Within r2SCAN + spin-orbit coupling, magnesium manganese bromide (MgMnBr6) [P-31m, No. 162] is found to have a net spin magnetization of 0.15 T.
the hexagonal Li3P(0001)/scheelite CaWO4(001) heterojunction was studied in r2SCAN+rVV10 with HSE06 band edges, where its valence-band offset (Li3P minus CaWO4) equals 4.65 eV and its conduction-band offset (Li3P minus CaWO4) equals 0.353 eV.
the Ca-Rh-Au compound Ca6Rh2Au [Immm, No. 71] was studied in r2SCAN, where its Ca 3d contribution to N(EF) in states per eV per Ca atom equals 0.35, its Rh 4d contribution to N(EF) in states per eV per Rh atom equals 0.31 and its Au 5d contribution to N(EF) in states per eV per Au atom equals 0.037.
A Mg_Ga center in BaGa2Ge2O8 [P2_1/c, No. 14] (Wyck. 4e, frac. coords [0.43, 0.08, 0.73]) was studied in r2SCAN with HSE06 band edges (remark: further charges may be stable), where its ZPL position for electron capture by a center of charge 0 equals 3.26 eV, its structural relaxation energy after a defect of charge 0 captures an electron equals 1.29 eV, its average vibrational quantum for electron capture by a centre of charge 0 equals 58 meV, its lower bound on the electron–phonon coupling strength (Huang–Rhys S) for electron capture at defect charge 0 equals 22.3, its classical activation energy for non-radiative electron capture by a centre of charge 0 equals 0.75 eV and its photoluminescence peak energy for radiative recombination of a conduction-band electron with the defect in charge state 0 equals 1.97 eV.
CsMn2V2O7Cl [Pma2, No. 28] was studied in r2SCAN+U, where its conduction-band density-of-states effective mass equals 11 m0, its conduction band effective density of states Nc at 300 K equals 9.5e+20 cm⁻³, its splitting between the lowest CB and the next like-spin CB equals 0.00 eV, its mh equals 8.1 m0, its hole density-of-states effective mass equals 9.8 m0 and its NV (300 K) equals 7.7e+20 cm⁻³.
Within r2SCAN, the Ca-Ag-Au-Zn compound Ca2AgAu2Zn [Ibam, No. 72] is found to have a plasma energy of 4.40 eV, an RMS Fermi velocity of 5.82 ×10⁵ m/s, a ρ0λ product of 16.6 ×10⁻¹⁶ Ω m², a ħω_p,min of 3.10 eV, a maximum plasma energy ħω_p of 4.93 eV and a resistivity–mean free path product along the best axis of 13.3 ×10⁻¹⁶ Ω m².
Within r2SCAN, francium cobalt hydride (Fr3CoH6) [Fm-3m, No. 225] is found to have a principal component of the electric field gradient at the cobalt site of 0.00 ×10²¹ V/m², a principal component of the electric field gradient at the hydrogen site of 1.07 ×10²¹ V/m², a H quadrupolar asymmetry parameter ηQ of 0.00, a size of the H NMR quadrupolar coupling CQ of 0.074 MHz and a highest zero-field quadrupole resonance frequency of the H nuclei of 0.056 MHz.
La4Cu4O4Se3S [P4mm] was studied in r2SCAN, where its La-projected mean phonon frequency equals 135 1/cm, its Cu-projected mean phonon frequency equals 91 1/cm, its O-projected mean phonon frequency equals 376 1/cm, its Se-projected mean phonon frequency equals 137 1/cm and its S-projected mean phonon frequency equals 220 1/cm.
Na2CoSi4O10 [P-1] was studied in HSE06, where its max. abs. magnetic moment per Co atom (within atomic spheres) equals 2.60 Bohr magnetons.
the Fe-Pt-Ga compound Fe3Pt4Ga [P4/mmm, No. 123] was studied in Meep, on r2SCAN, where its extinction ratio of the wire grid at 365 nm equals 30.4 dB and its TM transmittance of the wire-grid polarizer at 365 nm equals 66 %.
the Y-Sc-In compound Y3ScIn4 [Im-3m, No. 229] was studied in TPSS, where its N(E) within ~0.2 eV of EF equals 0.536 states/eV per atom.
Within r2SCAN, the Ca-Ir-In-Al compound Ca2Ir2InAl3 [Cm, No. 8] is found to have a real permittivity ε′ at 633 nm of -8.2 and an imaginary part of the relative permittivity at 633 nm of 11.
Within r2SCAN+rVV10, manganese tin selenide (MnSnSe3) [P2_1/m, No. 11] is found to have a mean energy of the filled selenium 4p states measured from the Fermi level of -2.96 eV.
Tl4PbTe3 [I4/mcm] was studied in MS2, where its formation energy per atom equals -0.29 eV per atom.
Within HSE06, LaCoB5O10 [P2_1/c, No. 14] is found to have a calculated smallest direct band-gap energy Eg,dir of 5.10 eV.
Within r2SCAN, nickel manganese vanadium sulfide (NiMnVS4) [Imma, No. 74] (remark: metallic, and in good metals electrons carry most of the heat) is found to have a ratio of bulk modulus to shear modulus of 1.84, a longitudinal speed of sound of 5.81 km s⁻¹, a sound velocity vT (shear mode) of 3.26 km s⁻¹, a mean sound speed of 3.63 km s⁻¹, a θ_Debye of 422 K and a theoretical minimum κL of 1.0 W/(m·K).
inverse spinel magnesium ferrite [Imma, No. 74] (structure optimized with r2SCAN+U) was studied in G₀W₀@r2SCAN+U, where its calculated smallest direct band-gap energy Eg,dir equals 3.58 eV.
Within r2SCAN+rVV10, the (001) face of zinc tin antimonide [I-42d, No. 122] (terminated by a half layer of Sb over ZnSn, from the bulk band edges) is found to have a VBM depth below vacuum of 4.64 eV.
cubic zinc sulfide (+1% (110) biaxial strain) was studied in MS-PBEl, where its total energy per atom referenced to zero strain equals 2.197 meV atom⁻¹ and its direction-averaged in-plane stress σip (positive for tension) equals 1.725 GPa.
Within r2SCAN, FrPtIO6 [P312, No. 149] is found to have an E_hull of 3 meV atom⁻¹, a volumetric mass density of 6.48 g/cm³ and a ΔEf with SOC of -0.757 eV per atom.
HfV2SnS8 [P2/m] (spins ferromagnetic) was studied in rVV10, where its formation energy per atom equals -0.96 eV per atom.
the Co-In compound Co4In [I4/m, No. 87] was studied in r2SCAN, where its principal component of the electric field gradient at the cobalt site equals -2.04 ×10²¹ V/m², its Co quadrupolar asymmetry parameter ηQ equals 0.85, its size of the Co NMR quadrupolar coupling CQ equals 20.7 MHz, its highest zero-field quadrupole resonance frequency of the Co nuclei equals 4.09 MHz, its principal component of the electric field gradient at the indium site equals -0.13 ×10²¹ V/m² and its In quadrupolar asymmetry parameter ηQ equals 0.00.
Within r2SCAN, D023-ZrGa3 is found to have a bulk modulus of 107 GPa.
Within r2SCAN, LaPdAuSi2 [I-4m2] is found to have an interband ε2 at 3 eV of 9.5 and an interband ε2 at 5 eV of 8.0.
Within r2SCAN, the Mn-Pd-Pt compound Mn2Pd2Pt [Immm, No. 71] is found to have an average Bader charge of Mn of 0.93 e, an average Bader charge of Pd of -0.43 e and an average Bader charge of Pt of -0.99 e.
Within r2SCAN+rVV10, Ca5PuTe6 [C2/m] is found to have an average QTAIM atomic volume of Ca of 14.8 Å3, an average QTAIM atomic volume of Pu of 24.6 Å3 and an average QTAIM atomic volume of Te of 47.7 Å3.
Within r2SCAN+rVV10 with HSE06 band edges, a V_N center in C10H8Dy2N4O14S [C2/c, No. 15] (Wyckoff position 8f (0.11, 0.29, 0.11), chemical potentials set by the host's decomposition products) is found to have a defect formation energy of the +1 charge state for EF at the valence band edge of 2.60 eV, a defect formation energy of the 0 charge state for EF at the valence band edge of 3.54 eV and a defect formation energy of the -1 charge state for EF at the valence band edge of 6.92 eV.
C2H18CdN2O12S2 [P-1, No. 2] was studied in r2SCAN+rVV10, where its average volume per atom equals 8.8 Å^3/atom. When it is measured, the volume is 9.09 Å³/atom (293 K, diffraction).
MgZn3Se2Te2 [P3m1, No. 156] (-2.4% (0001) biaxial strain) was studied in vdW-DF2, where its calculated Eg (direct) equals 0.252 eV.
K3Sr2P [R-3m] (spin-orbit: if heavy) was studied in anisotropic Eliashberg theory in r2SCAN, where its superconducting transition temperature from anisotropic Eliashberg theory in r2SCAN, including any correction for spin-orbit coupling equals 0.0 K.
Within r2SCAN, the Mg-Pd-Ag compound Mg2Pd3Ag2 [R-3m, No. 166] is found to have an abs. cross section per particle volume (small sphere in water, 400–700 nm) of 27 μm²/μm³ and an abs. cross section per particle volume (small sphere in water, 700–1350 nm) of 5.1 μm²/μm³.
In3Al2Sb2As3 [Imm2, No. 44] (+2% (010) biaxial strain) was studied in PBEsol, where its calculated VBM–CBM gap equals 0.00 eV.